Simulation summary

[PET-MAD-S 1.6 (machine-learned potential)] NbC (P-6m2): volume = 11.7 Å3/atom; vs observed: NbC (Fm-3m): volume = 11.16 Å³/atom (diffraction)
[PBEsol] LiBiW2O8 (C2): volume = 12.8 Å3/atom
[PET-OMAD-S (machine-learned potential)] orthorhombic VAlB (No. 63): volume = 10.7 Å3/atom
[r²SCAN+rVV10] NaCaTaS4 (Pnma): volume = 25.9 Å3/atom
[r2SCAN] orthorhombic TaO(AsO4) (No. 29): volume = 15.1 Å3/atom
[r2SCAN] hexagonal NdPdTl (No. 189): volume = 23.6 Å3/atom; vs observed: volume = 22.92 Å³/atom (diffraction)
[PBEsol] rhombohedral Ca2PCl (No. 166): volume = 24.6 Å3/atom
[HSE06] CuGa4As3S2 (I-4m2): volume = 21.3 Å3/atom
[r2SCAN] cubic YbVO4 (No. 216): volume = 27.9 Å3/atom; vs observed: YbVO4 (I41/amd): volume = 12.87 Å³/atom (diffraction)
[MACE-MPA-0 (machine-learned potential)] hexagonal AgCl (No. 186): volume = 28.1 Å3/atom; vs observed: AgCl (Fm-3m): volume = 21.33 Å³/atom (diffraction)
[LDA] rock-salt SrO (Fm-3m): volume = 16.3 Å3/atom; vs observed: volume = 14.99 Å³/atom (diffraction)
[r2SCAN] tetragonal LuTaTc2 (No. 123): volume = 17.3 Å3/atom
[PBE] HfF4 (Pnma): volume = 13.0 Å3/atom; vs observed: HfF4 (C2/c): volume = 11.89 Å³/atom (diffraction)
[r2SCAN] Mg6Ni23 (Fm-3m): volume = 12.4 Å3/atom
[r²SCAN+rVV10] full-Heusler Ru2NbGa: volume = 14.5 Å3/atom
[r2SCAN] Ba (Fm-3m): volume = 66.8 Å3/atom; vs observed: Ba (Im-3m): volume = 62.50 Å³/atom (5 K, diffraction)
[r2SCAN] tetragonal ordered Ga0.5Al0.5P (No. 115), +3.6% biaxial strain parallel to (110): volume = 21.1 Å3/atom
[PBE+D3] tetragonal MgHg2Te3 (No. 119): volume = 35.1 Å3/atom
[PBEsol] RbLaS2 (R-3m): volume = 29.7 Å3/atom; vs observed: volume = 30.54 Å³/atom (293 K, diffraction)
[PBEsol] ZrPt3 (P63/mmc): volume = 16.0 Å3/atom; vs observed: ZrPt3 (Pm-3m): volume = 15.88 Å³/atom (diffraction)
[PET-OMat-S (machine-learned potential)] monoclinic InGaAlN3 (No. 8): volume = 12.7 Å3/atom
[r2SCAN] 1T-TiTe2: volume = 28.8 Å3/atom; vs observed: volume = 26.76 Å³/atom (diffraction)
[r2SCAN] monoclinic KTaOCl3 (No. 10): volume = 25.5 Å3/atom
[r2SCAN] monoclinic Ho6BiSbO6 (No. 8): volume = 18.2 Å3/atom
[rVV10] tetragonal ZrIn (No. 129): volume = 23.8 Å3/atom
[PBEsol] tetragonal ordered Al0.25Sc0.25In0.5N (No. 119): volume = 11.3 Å3/atom
[r²SCAN+rVV10] KSn3SbTe5 (R3m): volume = 33.4 Å3/atom
[MACE-MPA-0 (machine-learned potential)] trigonal ordered In0.5Ga0.5N (No. 156), +1.2% biaxial strain parallel to (0001): volume = 14.1 Å3/atom
[r²SCAN+rVV10] PbSe (P4/nmm): volume = 28.3 Å3/atom; vs observed: PbSe (Fm-3m): volume = 28.45 Å³/atom (120 K, diffraction)
[PET-OMAD-S (machine-learned potential)] rhombohedral ordered Si0.5Sn0.5 (No. 166): volume = 26.5 Å3/atom
[r²SCAN+D4] rock-salt MgO, P = 1.5 GPa: volume = 9.1 Å3/atom; vs observed: MgO (Fm-3m) at ambient pressure: volume = 9.35 Å³/atom (300 K, diffraction)
[PBE] PbI2 (P-62m): volume = 37.4 Å3/atom; vs observed: PbI2 (R-3m): volume = 41.84 Å³/atom (diffraction)